Calculated properties

crystal  symmetry  case  method  remark  result  measured
ordered Mg0.25Cd0.75Te  P-43m, No. 215  Cd self-interstitial, in the growth environment that most promotes this defect  r2SCAN+rVV10 with HSE06 band edges  further charges may be stable  formation energy at the VBM for charge state +1 0.69 eV; formation energy at the VBM for charge state 0 2.35 eV  -
Ag2BeSiSe4  I-4  -  r2SCAN shifted to the HSE06 gap  -  calculated absorption onset energy minus bandgap 0.21 eV; direct absorption onset at α = 10 μm⁻¹ 3.41 eV; α_direct at λ = 589 nm 0.00 per μm; η_max of an ideal 0.5 μm thick solar cell (direct transitions only) 10.2 %  -
SrCaAuGa  Amm2  -  DFT (r2SCAN)  -  plasma frequency 4.07 eV; root-mean-square Fermi velocity 4.72 ×10⁵ m/s; ρλ 15.8 ×10⁻¹⁶ Ω m²; ωp,min 2.57 eV; largest principal value of ωp 5.09 eV; ρ0λ along the best axis 10.5 ×10⁻¹⁶ Ω m²  -
RbKNaRhH6  P3m1  -  DFT (r2SCAN)  -  highest phonon frequency at q = 0 for the cell used in the calculation 1834 cm-1; enthalpy of mixing ΔH_mix from the P-3m1 end members K2NaRhH6 and Rb2NaRhH6 1.614 meV/atom  -
SbVO4  Cmc21, No. 36  -  B3LYP  -  calculated Eg 3.01 eV  -
Zr2MgAs2  P4/mbm, No. 127  -  DFT (r2SCAN)  -  4d orbital population per Zr atom (occupied states) 3.3; occupied Zr 4d band center relative to the Fermi level -2.65 eV; 4s orbital population per As atom (occupied states) 1.5; occupied As 4s band center relative to the Fermi level -11.98 eV; 4p orbital population per As atom (occupied states) 3.9; occupied As 4p band center relative to the Fermi level -4.06 eV  -
La8As3Se5  R-3m, No. 166  -  r2SCAN+rVV10  -  average Bader volume per La atom 23.3 Å^3; average Bader volume per As atom 34.6 Å^3; average Bader volume per Se atom 33.6 Å^3  -
Zn2Pd2Mg  P4/mbm, No. 127  -  DFT (r2SCAN)  -  4d orbital population per Pd atom (occupied states) 9.6; occupied Pd 4d band center relative to the Fermi level -3.32 eV; 3d orbital population per Zn atom (occupied states) 10; occupied Zn 3d band center relative to the Fermi level -7.47 eV  -
ordered CdS0.4Se0.4Te0.2  R3m, No. 160  -  DFT (r2SCAN)  -  D_calc 5.294 g/cm3; mean nearest-neighbour distance 2.609 Å; lattice parameter a 4.323 Å; c-axis length 53.01 Å; ⟨dNN⟩ (Cd site, 4-fold coordination) 2.652 Å  -
Ga4Sr3Si2  C2/m, No. 12  -  DFT (r2SCAN)  -  plasma frequency 3.02 eV; root-mean-square Fermi velocity 5.45 ×10⁵ m/s; ρλ 30.7 ×10⁻¹⁶ Ω m²; ωp,min 2.63 eV; largest principal value of ωp 3.43 eV; ρ0λ along the best axis 23.5 ×10⁻¹⁶ Ω m²  -
C16H16N2O2Pd  P21/c, No. 14  -  r2SCAN+rVV10  -  E_hull 189 meV/atom; atomization energy per atom 5.00 eV/atom; D_calc 1.89 g/cm3  -
InCdAgS3(010)  Cm, No. 8  film 8.1 angstroms in thickness  DFT (r2SCAN)  -  E_vac − E_VBM 6.03 eV  -
ZnBr2 (zinc bromide)  I41/acd, No. 142  -  hybrid DFT (HSE06)  it relaxed far from the starting structure  average volume per atom 35.1 A^3/atom  volume = 29.42 Å³/atom (diffraction)
Cd6S2SeTe3  P3m1, No. 156  -2.4% biaxial strain parallel to (10-10), zero out-of-plane strain  Stillinger-Weber (force field)  -  strain energy 12.80 meV/atom; average in-plane normal stress (+ tensile, − compressive) -3.000 GPa  -
Ba2ZrS4  I4/mmm  -  PBE+D3  -  average volume per atom 27.3 A^3/atom  -
ordered MgS0.5Te0.5  R3m, No. 160  -  DFT (PBEsol)  -  lowest optical phonon frequency at Γ (imaginary shown as negative) 57.67 cm-1; Tr(κL)/3 at 300 K 8.940 W/mK; lattice thermal conductivity perpendicular to the c axis at 300 K 10.11 W/mK; κph ∥ c at 300 K 6.595 W/mK; Tr(κL)/3 at 300 K with zero isotopic mass variance 9.327 W/mK  -